Simulation summary

## Rh18Zn11B8 (space group P4/mbm)
DFT (r2SCAN) results
V/N: 12.1 Å3/atom
measured: volume 12.14 Å³/atom (diffraction)

## CaSc2In9 (space group P4/mmm)
DFT (r2SCAN) results
reflectance at 450 nm: 64 %
reflectance at 550 nm: 73 %
reflectance at 633 nm: 75 %
reflectance at 650 nm: 75 %